DFT results

hexagonal HoO3H3 / DFT-r2SCAN (remark: 4f moments left out) / magnetic moment 0.00 μB per atom; vs measured: saturation moment per atom 1.086 μB (single crystal, along c, saturation magnetization in fields up to 14 kG)
AgPd3 (P63/mmc) / DFT-r2SCAN (remark: the magnetic order is undecided) / magnetic moment 0.16 μB per atom
VTa3Se8 (R-3m) / r2SCAN+rVV10 / magnetic moment 0.00 μB per atom
Ir2B (P21/m) / DFT-r2SCAN / magnetic moment 0.00 μB per atom
Sc2B4O9 (C2) / DFT-r2SCAN / magnetic moment 0.00 μB per atom
Sc6Fe (Pnma) / DFT-r2SCAN / magnetic moment 0.00 μB per atom
Ir3NdSi2 (Imma) / DFT-r2SCAN (remark: 4f moments left out) / magnetic moment 0.00 μB per atom
ReCaF6 (R-3), -1% biaxial strain parallel to (11-20) / DFT (LDA) / magnetic moment 0.38 μB per atom
Mn10Cr2Y (Cmcm) / DFT-r2SCAN / magnetic moment 1.21 μB per atom
Cs2CrF6 (Fm-3m), (110) surface, 6.3 Å film / DFT-HSE06 / magnetic moment 0.22 μB per atom
Co3Ge2Sb (P6/mmm) / DFT-r2SCAN / magnetic moment 0.00 μB per atom
Ru2Gd (Fd-3m), cell parameters taken from GdFe2 / DFT-PBEsol / magnetic moment 0.00 μB per atom; vs measured: unstrained Ru2Gd (MgZn2 type, P63/mmc): saturation moment per atom 2.1 μB (0 K)
LiScTe2O6 (R3) / r2SCAN+D4 / magnetic moment 0.00 μB per atom
ScTi4Co3Pd12 (R3m) / DFT-r2SCAN (remark: the magnetic order is undecided) / magnetic moment 0.15 μB per atom
orthorhombic Cu3GdBa2O7 / DFT-r2SCAN / magnetic moment 0.00 μB per atom
CoK2Br5 (I4mm) / r2SCAN+U+rVV10 / magnetic moment 0.25 μB per atom